## K4W2Cl10O (I4/mmm, Z = 2, diffraction)
Lab-measured results
conventional cell volume: 897.7 Å³, or 26.40 Å³ per atom